Computed values

## ordered CsI<sub>0.625</sub>Br<sub>0.375</sub> (R-3m)
r2SCAN+rVV10 results
energy above hull: 47 meV/atom
cohesive energy: 2.97 eV/atom
density: 3.80 g/cm³
formation energy with spin-orbit coupling: -1.843 eV/atom

## Ba<sub>4</sub>OP<sub>2</sub> (I4/mmm), (101) surface plane, terminated by a half layer of BaO over Ba, from the bulk band edges
HSE06 results
surface ionization energy: 2.3 eV

## ordered Cd<sub>0.2</sub>Zn<sub>0.8</sub>Te (P3m1)
r2SCAN+rVV10 results
energy of formation: -0.5 eV per atom

## Y2Ni2O7 (Fd-3m)
r2SCAN+U results
calculated least direct gap: 1.04 eV

## Na2SiSe3 (P21/c)
PBEsol results
volume: 26 Å³ per atom

## OZr<sub>6</sub> (P-31m)
r²SCAN results
plasma energy: 2.9 eV
root mean square Fermi speed: 0.34 ×10⁶ m/s
states of both spins at Fermi level: 0.57 per eV per atom
electron phonon coupling lambda: 0.40
transport electron phonon coupling: 0.40
phonon energy below which half of the transport coupling lies: 16 meV

## LiCa3Zn(PO4)3 (Cc)
HSE06 results
calculated band gap: 6.5 eV

## AgCa<sub>2</sub>S<sub>5</sub>U (Cmc2<sub>1</sub>)
r²SCAN results
mean Bader basin volume (Ag): 20.9 Å³
mean Bader basin volume (Ca): 14.4 Å³
mean Bader basin volume (U): 18.2 Å³
mean Bader basin volume (S): 29.4 Å³

## AgGa5Se4S4 (P-42m), at 600 K
r²SCAN results
lattice thermal conductivity within one 100 nm grain (a): 1.4 W/(m K)
lattice thermal conductivity within one 100 nm grain (b): 1.4 W/(m K)
lattice thermal conductivity within one 100 nm grain (c): 0.37 W/(m K)

## C<sub>16</sub>H<sub>8</sub>N<sub>2</sub> (P-1)
rVV10 results
mean electron mass: 2.20 electron masses

## HfRh<sub>3</sub>Zn<sub>2</sub> (P-3m1)
r²SCAN results
unscreened plasma energy of free electrons: 4.11 eV
least unscreened plasma energy over polarisations: 3.59 eV
lowest plasmon: 14.38 eV
sunlight absorbed by an opaque piece: 45 %
daylight through a 10 nm film: 24 %
width of hyperbolic range: 0.00 eV

## KO<sub>2</sub>Tl (P-3m1)
PET-MAD-S 1.6 (machine-learned potential) results
remark: without LO-TO splitting
top optical phonon: 427 cm⁻¹

## FrHNi (Cmcm)
HSE06 results
remark: doubtful
calculated band gap: 0.4 eV

## hexagonal NbSe<sub>2</sub> (0001)/fcc Rh (111) interface
r2SCAN+rVV10 results
work of separation: 1.93 J/m²
shortest distance across: 2.39 Å
contact potential: 0.627 eV

## AgNa<sub>2</sub>Se<sub>6</sub>Y<sub>3</sub> (C2/m)
r2SCAN+rVV10 results
mean Bader charge (Na): 0.86 e
mean Bader charge (Ag): 0.44 e
mean Bader charge (Y): 1.97 e
mean Bader charge (Se): -1.34 e

## Ba<sub>3</sub>S<sub>4</sub>Sn (Pmm2)
r2SCAN and r2SCAN+rVV10 results
remark: signs depend on the cell's orientation
ions' part of the Pockels coefficient (r51): 13.8 pm/V
ions' part of the Pockels coefficient (r13): -3.04 pm/V
ions' part of the Pockels coefficient (r33): 0.88 pm/V
ions' part of the Pockels coefficient (r23): -1.36 pm/V
ions' part of the Pockels coefficient (r42): 0.42 pm/V

## F<sub>6</sub>InMg (Fm-3m)
r²SCAN results
site moments (F): 0.16 μB

## La<sub>4</sub>Mn<sub>3</sub>RuSi<sub>4</sub> (P-4m2)
r²SCAN results
volume: 22 Å³ per atom

## MgPd<sub>5</sub>Sc<sub>4</sub> (P4/mmm)
r²SCAN results
remark: metallic, and in good metals electrons carry most of the heat
bulk over shear modulus: 2.86
longitudinal sound speed: 4.94 km/s
transverse sound speed: 2.41 km/s
mean sound speed: 2.71 km/s
Debye temperature: 311 K
minimum lattice thermal conductivity: 0.81 W/(m K)

## PdV (P4/nmm)
MEAM (force field) results
remark: doubtful: it relaxed to a cell whose proportions differ from the given one's by over 8%
bulk modulus: 192 GPa

## BaFe2(P2O7)F2 (Pmmn)
r2SCAN+U results
shear modulus: 36 GPa
Young's modulus: 95 GPa

## Ir<sub>3</sub>Mn (I4/mmm)
r²SCAN results
electrons per atom (filled shells, Mn 3d): 5.6
band centre from the Fermi level (filled shells, Mn 3d): -3.03 eV
electrons per atom (filled shells, Ir 5d): 7.9
band centre from the Fermi level (filled shells, Ir 5d): -3.68 eV

## BaGaAlTe4 (P4/nbm), Ga vacancy
r2SCAN+rVV10 with HSE06 band edges results
remark: further charges may be stable
transition level above valence band (+2/+1): 0.33 eV
transition level below conduction band (+2/+1): 1.34 eV
transition level above valence band (+1/-1): 0.74 eV
transition level below conduction band (+1/-1): 0.93 eV

## Ag<sub>3</sub>AlBa<sub>2</sub>Ga<sub>4</sub> (P-4m2)
r²SCAN results
interband ε2 (3 eV): 9.3
interband ε2 (5 eV): 5.1

## orthorhombic antiperovskite Ca<sub>3</sub>GeO (Pnma)
HSE06 results
calculated band gap: 0.7 eV
lab value: Ca3GeO (Imma): optical gap 0.8 eV (from a Tauc plot for a direct gap, at room temperature, by diffuse reflectance, on a pressed powder)

## AgAl<sub>7</sub>La<sub>2</sub> (P4mm)
r²SCAN results
volume: 21 Å³ per atom

## Li<sub>2</sub>MgNpSe<sub>4</sub> (P2/m), Np-237 Moessbauer spectrometry
r²SCAN results
isomer shift against NpAl2 (Np): -1 mm/s

## FeSe<sub>3</sub>U (Cmcm)
r2SCAN shifted to the HSE06 gap results
calculated onset above band gap: 0.08 eV
onset of direct absorption at 10 per μm: 1.51 eV
direct absorption at 589 nm: 21 per μm
efficiency of an ideal solar cell 0.5 μm thick by direct absorption: 31.5 %

## HfNa<sub>2</sub>S<sub>3</sub> (C2/m), metal: Na, start: crystal
r²SCAN results
reduction limit against Na: 0.35 V
capacity for Na of the first step of reduction: 167 mAh/g
oxidation limit against Na: 2.42 V
capacity for Na of the first step of oxidation: 167 mAh/g
width of the voltage window against Na: 2.07 V

## Pt7ZnSi2 (I4/mmm)
r²SCAN results
nearest neighbours (Pt–Si): 2.42 Å
nearest neighbours (Pt–Zn): 2.80 Å

## C<sub>16</sub>H<sub>4</sub>F<sub>6</sub>P<sub>2</sub>Te<sub>2</sub> (P-1)
SCAN0 results
calculated smallest direct gap: 2.562 eV

## AlSb<sub>2</sub>Ti<sub>5</sub> (I4/mcm)
r2SCAN+DMFT at 600 K with a fixed double counting, paramagnetic results
paramagnet's gap by DMFT: 0.0 eV
mass enhancement by DMFT: 1.23
electronic heat capacity coefficient γ by DMFT, per formula unit: 15.4 mJ/(mol K²)
instantaneous local moment by DMFT: 1.644 μB
lasting local moment by DMFT: 0.20 μB